With HSE06, we obtain for Cl6InRh [C2, #5] a calculated smallest direct band-gap energy Eg,dir of 3.54 eV and a calculated SOC-corrected band gap of 3.41 eV.
Calculations on In2MnS3Se [P1, #1] with r2SCAN+rVV10 yield a calculated smallest direct band-gap energy Eg,dir of 1.70 eV.
Calculations on F6KOsTl [C2, #5] with HSE06 yield a calculated smallest direct band-gap energy Eg,dir of 2.32 eV.
With r2SCAN+rVV10, we obtain for Cl6Cs2InTl [Fm-3m, #225] a calculated smallest direct band-gap energy Eg,dir of 3.45 eV and a calculated SOC-corrected band gap of 2.69 eV.
With HSE06, we obtain for chalcopyrite Sb2SiZn a calculated smallest direct band-gap energy Eg,dir of 1.30 eV.
With HSE06, we obtain for Cl4KLiMg [P21/m, #11] a calculated smallest direct band-gap energy Eg,dir of 6.32 eV and a calculated SOC-corrected band gap of 6.30 eV.
With r2SCAN+rVV10, we obtain for Pb5HfO8 [P21212] a calculated smallest direct band-gap energy Eg,dir of 1.78 eV.
Calculations on ClNa with HSE06 yield a calculated smallest direct band-gap energy Eg,dir of 6.56 eV and a calculated SOC-corrected band gap of 6.52 eV. Experimentally, it has a band gap of 8.5 eV and a band gap of 8.6 eV (ClNa structure).
With HSE06, we obtain for LiCo(CO3)2 [R-3] a calculated smallest direct band-gap energy Eg,dir of 4.32 eV and a calculated SOC-corrected band gap of 4.23 eV.
With HSE06, we obtain for C14H10ClNO3S [P-1] a calculated smallest direct band-gap energy Eg,dir of 3.60 eV and a calculated SOC-corrected band gap of 3.60 eV.
With HSE06, we obtain for La2Rb2S6U [C2/m, #12] a calculated smallest direct band-gap energy Eg,dir of 2.75 eV.
Calculations on Ba2MnO6Pd [R-3m, #166] with HSE06 yield a calculated smallest direct band-gap energy Eg,dir of 1.73 eV.
Calculations on AsClRb4 [I41/amd, #141] with r2SCAN+rVV10 yield a calculated smallest direct band-gap energy Eg,dir of 0.40 eV.
Calculations on BeF2 [P42/m, #84] with r2SCAN0 yield a calculated smallest direct band-gap energy Eg,dir of 11.85 eV, a ρ_calc of 1.72 g/cm3 and a decomposition energy ΔEd (compound minus competing phases) of 12 meV atom⁻¹. Experiment gives BeF2 (amorphous) a density of 1.98 g/cm³.
With HSE06+D3, we obtain for ClMgSbSe2 [P21/m, #11] a calculated smallest direct band-gap energy Eg,dir of 2.12 eV, a calculated SOC-corrected band gap of 1.93 eV, a ρ_calc of 4.53 g/cm3 and a decomposition energy ΔEd (compound minus competing phases) of 47 meV atom⁻¹.
Calculations on NaO2Sb [C2/c, #15] with r2SCAN yield a calculated smallest direct band-gap energy Eg,dir of 1.82 eV and a calculated SOC-corrected band gap of 1.79 eV.
With r2SCAN+U+rVV10, we obtain for Cl6CuK2Pb [P21/c, #14] a calculated smallest direct band-gap energy Eg,dir of 0.60 eV and a calculated SOC-corrected band gap of 0.53 eV.
With r2SCAN, we obtain for Na2BiPaO6 [R3] a calculated smallest direct band-gap energy Eg,dir of 2.61 eV and a calculated SOC-corrected band gap of 2.09 eV.
With r2SCAN+U+rVV10, we obtain for I6RbTiTl2 [P1, #1] a calculated smallest direct band-gap energy Eg,dir of 1.54 eV and a calculated SOC-corrected band gap of 1.40 eV.
With GLLB-SC, we obtain for CsHgSe3Y [Cmcm, #63] (based on the r²SCAN-rVV10 crystal structure) a calculated smallest direct band-gap energy Eg,dir of 2.70 eV. When it is measured, the band gap is 2.54 eV (orthorhombic, single crystal, (001) face, measured on (001) crystal face).
With vdW-DF3-opt2, we obtain for monticellite (CaMgO4Si) [Pnma, #62] a calculated smallest direct band-gap energy Eg,dir of 4.68 eV.
With HSE06, we obtain for double perovskite Ba2MgO6W [Fm-3m, #225] a calculated smallest direct band-gap energy Eg,dir of 4.47 eV, a calculated SOC-corrected band gap of 4.40 eV, a ρ_calc of 7.23 g/cm3 and a decomposition energy ΔEd (compound minus competing phases) of -44 meV atom⁻¹.
With HSE06, we obtain for Cu3Er2S5Tl [Cmcm, #63] (remark: 4f levels left out) a calculated smallest direct band-gap energy Eg,dir of 2.61 eV, a calculated SOC-corrected band gap of 2.21 eV and a calculated spin-orbit-corrected direct band-gap energy of 2.59 eV.
Calculations on La3Th3PaO13 [R3] with HSE06 yield a calculated smallest direct band-gap energy Eg,dir of 5.13 eV.
With HSE06, we obtain for Ge5Mg9 [R-3, #148] a calculated smallest direct band-gap energy Eg,dir of 0.70 eV and a calculated SOC-corrected band gap of 0.35 eV.
Calculations on MgMn4O8 [Imm2, #44] with HSE06 yield a calculated smallest direct band-gap energy Eg,dir of 2.42 eV.
Calculations on tetradymite-type Sb2Te2Se [R-3m] with HSE06 yield a calculated smallest direct band-gap energy Eg,dir of 0.36 eV and a calculated SOC-corrected band gap of 0.00 eV. Experiment gives it a band gap of 0.34 eV (296 K, optical transmission).
Calculations on Bi4O11V2 [P-1, #2] with HSE06 yield a calculated smallest direct band-gap energy Eg,dir of 3.30 eV, a calculated SOC-corrected band gap of 3.17 eV and a calculated spin-orbit-corrected direct band-gap energy of 3.17 eV.
Calculations on MgO8Ti4 [P1, #1] with HSE06 yield a calculated smallest direct band-gap energy Eg,dir of 1.57 eV.
Calculations on RbSb2Se4 [P-1] with HSE06 yield a calculated smallest direct band-gap energy Eg,dir of 2.14 eV.
Calculations on BaCo(PO4)2 [C2/m] with HSE06 yield a calculated smallest direct band-gap energy Eg,dir of 2.31 eV.
Calculations on O4SeTe [Cc, #9] with HSE06 yield a calculated smallest direct band-gap energy Eg,dir of 4.32 eV.